Task: give the experimental result for Cu2S (P43212, Z = 4, diffraction).
Answer: conventional cell volume 180.2 Å³, or 15.02 Å³ per atom

Q: What conventional cell volume has been measured for BaTiO3 (perovskite (E2_1), Pm-3m, Z = 1, indexed as cubic perovskite type)?
A: 63.04 Å³, or 12.61 Å³ per atom.